{"formula": "Pb2SnSeTe2", "sg": "P3m1, #156", "case": "(11-20) surface plane, 6.7 Å thick film", "xc": "optB86b-vdW", "calculated band gap [eV]": 0.60}
{"formula": "Gd7CoI12", "sg": "P1, #1", "case": "600 K", "xc": "r²SCAN+rVV10", "lattice thermal conductivity [W/(m K)]": 0.37, "isotopically pure lattice thermal conductivity [W/(m K)]": 0.37, "lattice thermal conductivity in 100 nm grains [W/(m K)]": 0.33, "lattice thermal diffusivity [mm²/s]": 0.33, "isochoric heat capacity [MJ/(m³ K)]": 1.13, "heat capacity weighted anharmonic linewidth percent of frequency": 4.9}
{"formula": "Sr4TiN4", "sg": "P-1, #2", "xc": "r2SCAN", "elastic constant (C45) [GPa]": -6.6, "elastic constant (C46) [GPa]": 3.1, "elastic constant (C56) [GPa]": 1.0}
{"formula": "CsMn2SnCl8", "sg": "P-3, #147", "xc": "r²SCAN+U+rVV10 shifted to the HSE06 gap", "calculated onset above band gap [eV]": 1.25, "onset of direct absorption at 10 per μm [eV]": 2.57, "direct absorption at 589 nm [per μm]": 0.43, "efficiency of an ideal solar cell 0.5 μm thick by direct absorption [%]": 6.2}
{"formula": "AgInTe2", "sg": "C2", "experimental value": "AgInTe2 (I-42d): volume = 33.02 Å³/atom (diffraction)", "xc": "PBEsol", "volume [Å³ per atom]": 33.0}
{"formula": "TbAuSn", "sg": "P6_3mc, #186", "xc": "r2SCAN", "formation energy [eV per atom]": -0.93}
{"formula": "ordered Nb4Mo0.5W0.5", "sg": "P-1, #2", "xc": "PBEsol", "longitudinal speed of sound in a polycrystal [km/s]": 5.114, "transverse speed of sound in a polycrystal [km/s]": 2.106, "elastic Debye temperature [K]": 275.8}
{"formula": "CdGa2HfO6", "sg": "P-3m1, #164", "case": "(10-10) surface plane, 8.9 Å thick film", "xc": "HSEsol", "surface electron affinity [eV]": 3.82}
{"formula": "HfFeCoIn", "sg": "F-43m, #216", "xc": "r2SCAN", "log moment slope with log volume": 1.46, "hydrostatic bulk modulus [GPa]": 130}
{"formula": "iron pyroborate", "sg": "P-1, #2", "case": "at the r2SCAN+U geometry", "xc": "PBEsol with its own U and V", "spin moment of Fe [μB]": 3.42}
{"formula": "2H-SnS2", "sg": "P-3m1", "case": "electrons", "xc": "r²SCAN + SOC", "highest power factor over relaxation time (300 K) [×10¹⁰ W/(m K² s)]": 21, "highest power factor over relaxation time (600 K) [×10¹⁰ W/(m K² s)]": 52, "highest power factor over relaxation time (900 K) [×10¹⁰ W/(m K² s)]": 82}
{"formula": "LaBiO2Te", "sg": "I4mm, #107", "xc": "LDA", "calculated band gap [eV]": 0.92}
{"formula": "TaBrCl", "sg": "P3m1, #156", "xc": "rVV10", "remark": "doubtful: the cells may be in different spin or electronic states, so their differences needn't come from the stated change", "lowest optical phonon at the zone centre (negative if imaginary) [cm⁻¹]": 128.8}
{"formula": "ordered AlP0.5Sb0.5", "sg": "R3m, #160", "case": "at the lattice parameters of Ga2PSb", "xc": "r2SCAN", "lowest optical phonon at the zone centre (negative if imaginary) [cm⁻¹]": 46.15}
{"formula": "GdSI", "sg": "Pmmn, #59", "case": "300 K", "xc": "r²SCAN+rVV10", "lattice thermal conductivity [W/(m K)]": 2.0, "isotopically pure lattice thermal conductivity [W/(m K)]": 2.0, "lattice thermal conductivity in 100 nm grains [W/(m K)]": 1.6, "lattice thermal diffusivity [mm²/s]": 1.7, "isochoric heat capacity [MJ/(m³ K)]": 1.13, "heat capacity weighted anharmonic linewidth percent of frequency": 2.1}
{"formula": "H-phase Ti2AlN", "case": "dilute Nb impurity", "xc": "r2SCAN", "remark": "it replaces Ti; with a chemical potential of -0.88 eV for the replaced atom", "heat of solution from its element [eV]": -0.03}